Q: What does r²SCAN give for rhombohedral SnPbCa2Te4 in #166?
A: The volume is 33.4 Å³ per atom.

Task: estimate the GGA-PBEsol result for tetragonal Ga3Zn in #123.
Answer: volume 16.7 Å³ per atom

Task: estimate the rev-vdW-DF2 result for tetragonal NiSr2O2Br2 in #139 (spins ferromagnetic).
Answer: volume 19.6 Å³ per atom

Q: What does r²SCAN give for orthorhombic Mo4WTa in #65?
A: The volume is 16.0 Å³ per atom.

Task: estimate the PET-OMAD-S (machine-learned potential) result for trigonal PtRh2Mg6 in #164 (+1% biaxial strain in the (0001) plane).
Answer: volume 16.8 Å³ per atom

Q: What does r2SCAN+rVV10 give for tetragonal In2Hg3As4Se12 in #112?
A: The volume is 30.9 Å³ per atom.

Task: estimate the r²SCAN result for orthorhombic Al4NP3 in #38 (-0.75% biaxial strain in the (001) plane).
Answer: volume 17.4 Å³ per atom

Task: estimate the PET-OMat-S (machine-learned potential) result for EuNiSi3 in I4mm.
Answer: volume 16.5 Å³ per atom

Q: What does r²SCAN give for double half-Heusler InNi2Ti2Sb?
A: The volume is 17.1 Å³ per atom.

Q: What does r2SCAN+D3(BJ) give for hexagonal ScFrSe2 in #194?
A: The volume is 29.5 Å³ per atom.

Q: What does BEEF-vdW give for tetragonal Al4AgCuNi6 in #139?
A: The volume is 12.5 Å³ per atom.

Task: estimate the r²SCAN result for LaNiBC in P4/nmm.
Answer: volume 13.9 Å³ per atom

Q: What does r²SCAN give for tetragonal Al2AuMn in #123?
A: The volume is 14.9 Å³ per atom.

Task: estimate the r²SCAN result for trigonal Sc6LiB8N3 in #164.
Answer: volume 10.3 Å³ per atom

Q: What does r²SCAN give for monoclinic Cd2K2STe2 in #12?
A: The volume is 33.6 Å³ per atom.

Task: estimate the r²SCAN result for rhombohedral SnHgF6 in #148.
Answer: volume 15.2 Å³ per atom

Task: estimate the MACE-MPA-0 (machine-learned potential) result for Ta2Ni12Si7 in P-3.
Answer: volume 12.0 Å³ per atom

Q: What does r2SCAN+rVV10 give for triclinic YS2Cl2 in #2?
A: The volume is 28.3 Å³ per atom.

As measured, PdTe2 (P-3m1) has a volume of 23.90 Å³/atom (113 K, diffraction).
Task: estimate the rVV10 result for CdI2-type PdTe2.
Answer: volume 26.1 Å³ per atom

Q: What does TM give for cubic Cu7Co in #225 (remark: not the ground state)?
A: The volume is 11.3 Å³ per atom.

Q: What does rVV10 give for Zr3S3Se2Te in Cm (-0.75% biaxial strain in the (001) plane)?
A: The volume is 25.6 Å³ per atom.

Task: estimate the r2SCAN+rVV10 result for rhombohedral UBi2BaS6 in #148.
Answer: volume 31.4 Å³ per atom

Measurements on C18H22N2O4 (P-1) find a volume of 9.14 Å³/atom (293 K, diffraction).
Q: What does r2SCAN+rVV10 give for triclinic C18H22N2O4 in #2?
A: The volume is 8.4 Å³ per atom.

Q: What does r²SCAN give for orthorhombic Ga2Ti5ZrO2 in #38?
A: The volume is 14.0 Å³ per atom.